Computed values

DFT (LDA) predicts that NiSn in P63/mmc has a mean atomic volume of 16.3 Å³/atom. Experiment gives it a volume of 18.18 Å³/atom (diffraction).
mBEEF gives potassium vanadium bromide (K$_2$VBr$_6$) in Fm-3m (ferromagnetic (001) sheets with alternating magnetization) a net magnetic moment μ of 0.00 Bohr magnetons per atom.